Calculated properties

At the DFT-PBE level, L10 TiGa in P4/mmm (on the lattice of TiAl) shows a net magnetic moment of 0.00 μB per atom. At the DFT-PBE level, tetragonal GaRh3 in I4/mmm shows a volume of 14.1 Å³ per atom. At the DFT-r2SCAN level, BiIn3O6 in R3 shows a density of 7.95 g/cm³, an energy above competing phases of 58 meV/atom and a cohesive energy of 4.30 eV/atom. At the DFT-r2SCAN level, cubic AuCs in Fm-3m shows a density of 5.69 g/cm³, an energy above competing phases of 58 meV/atom and a cohesive energy of 2.35 eV/atom. When AuCs (CsCl type, Pm-3m) is measured, the density is 7.065 g/cm³. At the DFT-r2SCAN level, rhombohedral RbGeCl3 in R3c shows a density of 2.81 g/cm³ and a cohesive energy of 3.19 eV/atom. According to DFT-PBE, rhombohedral Al2BiScO6 in R3 (+0.8% uniaxial strain along [0001]) has a static dielectric constant of 28.2. At the DFT-PBEsol level, Pt in Fm-3m shows a volume of 15.0 Å³ per atom. Experimentally, it has a volume of 15.08 Å³/atom (diffraction). According to PBEsol, for the best-conducting or the mean polarisation, cubic PtZrCa in F-43m (wavelength: 633, thickness: 10) has an energy of the lowest plasmon for the best-conducting or the mean polarisation of 11.80 eV. According to r2SCAN+rVV10, tetragonal SiS2 in I-42d has a formation energy of -0.75 eV per atom. Measurements on SiS2 (Ibam) find a formation enthalpy of -250 kJ/mol (298 K, thermochemical tables). At the DFT-PBEsol level, cubic Rb2S (-1.6% biaxial strain in the (001) plane) shows a longitudinal speed of sound in a polycrystal of 3.170 km/s, a transverse speed of sound in a polycrystal of 1.627 km/s and an elastic Debye temperature of 163.6 K. At the DFT-HSE06 level, orthorhombic Ba4NI5 in I222 shows a theoretical band gap of 3.07 eV. According to DFT-PBEsol, MgCdS2 in P3m1 (-1.5% uniaxial strain along [0001]) has a lowest optical phonon at the zone centre (negative if imaginary) of 59.46 cm⁻¹, a mean lattice thermal conductivity at 300 K of 11.57 W/(m K), a lattice thermal conductivity across the c axis at 300 K of 12.89 W/(m K), a lattice thermal conductivity along the c axis at 300 K of 8.924 W/(m K) and a mean lattice thermal conductivity at 300 K with a single isotope of each element of 11.96 W/(m K). According to HSEsol, orthorhombic Ga2LiNaTe4 in I222 has a theoretical least direct gap of 1.11 eV, a density of 5.19 g/cm³ and an energy above competing phases of 49 meV/atom. According to DFT-PBE, monoclinic CdP4 in P2_1/c has a density of 3.72 g/cm³ and a cohesive energy of 3.03 eV/atom. In experiments on it, the density is 3.9 g/cm³ (monoclinic). At the rev-vdW-DF2 level, a substitutional vanadium impurity at the tungsten site in trigonal TaWSeTe3 in P3m1 (1 in 4) shows a lattice constant a of 3.549 Å, a lattice constant c of 13.64 Å, a mean distance from the doped site to its 6 nearest neighbours of 2.624 Å and a change in volume per atom of -0.474 %. According to rev-vdW-DF2, hexagonal LaHBr2 in P6_3/mmc has a theoretical band gap of 3.60 eV. At the PET-OMAD-S (machine-learned potential) level, Hg4TeSe3 in P-43m shows a transverse speed of sound in a polycrystal of 1.305 km/s and an elastic Debye temperature of 140.6 K. According to DFT-r2SCAN, Cs2MgVF6 in Fm-3m has a net magnetic moment of 0.30 μB per atom. At the revPBE level, trigonal Sn2CuAg in P-3m1 shows a lowest optical phonon at the zone centre (negative if imaginary) of 89.40 cm⁻¹. At the r2SCAN+rVV10 level, trigonal Li2SeBr6 in P-31m shows a volume of 26.1 Å³ per atom. According to DFT-r2SCAN, orthorhombic ordered In0.5Al0.5P in Pna2_1 has a theoretical band gap of 2.12 eV. In experiments on In0.5Al0.5P (alloy, F-43m), the smallest direct gap is 2.61 eV (film, 6e+17 carriers per cm³, p-type cladding layer in laser structure, photoreflectance). According to DD-r2SCANH with spin-orbit coupling, chalcopyrite AlCuS2 has a theoretical band gap of 3.47 eV. When it is measured, the band gap is 3.5 eV (optical absorption and thermoreflectance). At the TASK level, triclinic Al2Ag6Si2O9 in P-1 shows a theoretical excess of the least direct gap over the band gap in TASK of 0.03 eV. According to DFT-HSE06, rhombohedral Ag2BaC3S2 in R-3m has a theoretical band gap of 0.00 eV.